DFT results

crystal & space group & functional & remark & net moment [μB/atom] & observed \\
\hline
EuYB$_2$O$_6$ & Fm$\bar{3}$m, no. 225 & DFT (r2SCAN) & - & 0.60 & - \\
BaSrNF & R3m, no. 160 & DFT (r2SCAN) & - & 0.00 & - \\
BiAsTeSe2 & R3m & r2SCAN+rVV10 & - & 0.00 & - \\
antiperovskite Co$_3$ZnC & - & DFT-PBE & - & 0.21 & - \\
rhombohedral HgPtF6 & R-3, rhombohedral & r2SCAN+rVV10 & - & 0.00 & - \\
Na3AgS2 & Ibam & rev-vdW-DF2 & - & 0.00 & - \\
CsAgH2 & I4/mcm & r2SCAN+rVV10 & - & 0.00 & - \\
intermetallic Lu$_2$IrPt & P4/mmm, no. 123 & DFT (r2SCAN) & - & 0.00 & - \\
lithium cobalt phosphate (LiCoPO$_4$) & P2$_1$, no. 4 & r2SCAN+U & the magnetic order is undecided & 0.43 & LiCoPO4 (olivine, orthorhombic, Pnma): saturation moment per atom = 0.5143 μB (along b, pulsed-field magnetization) \\
rocksalt sodium chloride & - & hybrid DFT (HSE06) & - & 0.00 & - \\
lithium strontium gallium nitride LiSrGaN$_2$ & P3m1, no. 156 & DFT (r2SCAN) & - & 0.00 & - \\
MnCo2As & Cmcm & DFT (r2SCAN) & - & 1.84 & - \\
tetragonal LiGdAg2 & P4/mmm, tetragonal & WC & - & 1.84 & - \\
rubidium beryllium niobium oxide RbBeNbO$_4$ & P6$_3$, no. 173 & DFT (r2SCAN) & - & 0.00 & - \\
2H-LiTaSe$_2$ & P6$_3$/mmc, no. 194 & DFT (r2SCAN) & - & 0.00 & - \\
zinc beryllium selenide ZnBeSe$_2$ & P$\bar{4}$m2, no. 115 & r2SCANh & - & 0.00 & - \\
arsenolite (arsenic trioxide) & - & DFT (r2SCAN) & - & 0.00 & - \\
antimony triiodide (SbI$_3$) & R$\bar{3}$, no. 148 & HSE06+D3 & - & 0.00 & - \\
Cr$_4$SiB$_4$ & P$\bar{4}$m2, no. 115 & DFT-PBE & - & 0.00 & - \\
K$_2$AgAsBr$_6$ & Fm$\bar{3}$m, no. 225 & r2SCAN+rVV10 & - & 0.00 & - \\
CuAu-type LiBi & - & DFT (r2SCAN) & - & 0.00 & - \\
yttrium silver selenide YAgSe$_2$ & P$\bar{4}$2$_1$m, no. 113 & r2SCAN+rVV10 & - & 0.00 & - \\
silver bismuth chromium oxide AgBiCr$_4$O$_{14}$ & I4, no. 79 & DFT (r2SCAN) & - & 0.00 & - \\
D03 PrMg$_3$ & - & DFT (r2SCAN) & 4f moments left out & 0.00 & - \\
Mg$_6$SbPN$_2$ & Fm$\bar{3}$m, no. 225 & DFT (r2SCAN) & - & 0.00 & - \\
silver nickel fluoride AgNiF$_3$ & P$\bar{3}$1m, no. 162 & r2SCAN+U & - & 0.00 & - \\
potassium sodium nickel silicide KNa$_2$NiSi$_3$ & Cmcm, no. 63 & r2SCAN+rVV10 & - & 0.00 & - \\
scandium oxide (Sc$_2$O$_3$) & R$\bar{3}$c, no. 167 & DFT (r2SCAN) & - & 0.00 & - \\
CuTaO3 & C2/m & r2SCANh & - & 0.00 & - \\
yttrium thorium rhodium hydride Y$_2$ThRh$_9$H$_3$ & P$\bar{3}$m1, no. 164 & DFT (r2SCAN) & - & 0.00 & - \\
CoVO(PO$_4$) & C2/c, no. 15 & r2SCAN+rVV10 & - & 0.12 & - \\
Tl2PtBr4 & P4/mmm & rev-vdW-DF2 & - & 0.00 & - \\